{"formula": "Sc2MnPd9", "sg": "P4/mmm", "xc": "DFT (r2SCAN)", "bulk modulus B [GPa]": 159}
{"formula": "Pd₃CuAg₂O₆", "sg": "P2/m", "xc": "hybrid DFT (HSE06)", "bulk modulus B [GPa]": 146}
{"formula": "LaNi₂", "sg": "P6/mmm", "xc": "DFT (r2SCAN)", "bulk modulus B [GPa]": 92}
{"formula": "TiCoSb", "sg": "Pnma", "xc": "DFT (r2SCAN)", "bulk modulus B [GPa]": 124}
{"formula": "NaSi6", "sg": "Cmcm", "xc": "DFT (r2SCAN)", "bulk modulus B [GPa]": 82, "experiment": "bulk modulus = 87 GPa (powder, synchrotron X-ray diffraction in a diamond anvil cell)"}
{"formula": "Y2Ni2Zn", "sg": "Immm", "xc": "DFT (r2SCAN)", "bulk modulus B [GPa]": 93}
{"formula": "Sc₂TiPt₉", "sg": "P4/mmm", "xc": "DFT (r2SCAN)", "bulk modulus B [GPa]": 231}
{"formula": "FePt₅", "sg": "C2/m", "xc": "PET-OMat-S (machine-learned potential)", "bulk modulus B [GPa]": 166}
{"formula": "Li₁₂Mg₃Si₄", "sg": "I4̄3d", "xc": "DFT (r2SCAN)", "bulk modulus B [GPa]": 39}
{"formula": "MoSi₃₅C₃₆", "sg": "P3m1", "xc": "DFT (r2SCAN)", "bulk modulus B [GPa]": 225}
{"formula": "Na₂AgTlBr₆", "sg": "R3", "xc": "HISS", "bulk modulus B [GPa]": 23}
{"formula": "PtO(PO₄)", "sg": "C2/c", "xc": "DFT (r2SCAN)", "bulk modulus B [GPa]": 101}